Computed values

Within GW (G0W0 from PBE), c-BN (ε_biax = -3% in the (110) plane, all other strains zero) is found to have a calculated lowest direct bandgap of 10.95 eV. Measurements on BN (hexagonal (layered), P63/mmc) find a smallest direct gap of 6.42 eV (film, 300 K, photocurrent excitation spectroscopy). Within DFT (r2SCAN), low quartz (SiO2) is found to have a calculated lowest direct bandgap of 6.752 eV. Measurements on SiO2 (P42/mnm) find an optical gap of 8.75 eV (single crystal, 290 K, optical absorption threshold). Within DFT (PBE), Li2AgCl3 in C2/m is found to have a calculated lowest direct bandgap of 3.233 eV. Within GW (G0W0 from PBE), rock-salt MgSe (+1.8% [110]/[001] shear strain) is found to have a calculated lowest direct bandgap of 3.787 eV. Measurements on unstrained MgSe (zincblende, F-43m) find a band gap of 4.0 eV. Within DFT (PBEsol), PbAs2O6 in P-31m (remark: doubtful) is found to have a calculated lowest direct bandgap of 2.595 eV. CdSnO3 in R32 was studied in PBE+D3, where its calculated lowest direct bandgap equals 0.662 eV. As measured, CdSnO3 (Pnma) has a band gap of 3.0 eV (powder). Within HSE06@PBE, the (001) B1 RbCl surface (slab thickness = 6.5 Å) is found to have a calculated lowest direct bandgap of 6.017 eV. In experiments on bulk RbCl (rocksalt, Fm-3m), the band gap is 8.2 eV (80 K, direct, Γ15(3/2)-Γ1 interband threshold, optical absorption). Within DFT (r2SCAN), NaZnAs in P4/nmm ((001) biaxial strain, ε = -2.25%) is found to have a calculated lowest direct bandgap of 1.041 eV. B1 SrS ((111) biaxial strain, ε = +3%) was studied in HSE06@PBE, where its calculated lowest direct bandgap equals 3.945 eV. When unstrained SrS (NaCl structure, Fm-3m) is measured, the smallest direct gap is 4.83 eV (2 K, at X). Within HSEsol, MgBe2P2 in P-3m1 is found to have a calculated lowest direct bandgap of 3.473 eV. double perovskite Ba2MgWO6 in Fm-3m (external pressure of 2.5 GPa) was studied in LDA (VWN), where its calculated lowest direct bandgap equals 2.919 eV. Within HSE06@PBE, zinc-blende CdSe in F-43m ((001) biaxial strain, ε = +1.6%) is found to have a calculated lowest direct bandgap of 1.272 eV. Experimentally, unstrained CdSe (sphalerite, F-43m) has a band gap of 1.7 eV (300 K, direct). Within DFT (r2SCAN), KBiS2 in R-3m is found to have a calculated lowest direct bandgap of 2.095 eV. As measured, KBiS2 (alloy, Fm-3m) has a band gap of 1.23 eV (diffuse reflectance). Within DFT (r2SCAN), ZnO in F-43m ((001) biaxial strain, ε = +1.2%) is found to have a calculated lowest direct bandgap of 1.100 eV. Measurements on unstrained ZnO (zinc blende, F-43m) find a band gap of 3.27 eV. alpha-LiAlO2 in R-3m (external pressure of 4.5 GPa) was studied in HSE06@PBE, where its calculated lowest direct bandgap equals 8.723 eV. A sheet of BiSb3Te6 was studied in DFT (PBEsol), where its calculated lowest direct bandgap equals 1.059 eV.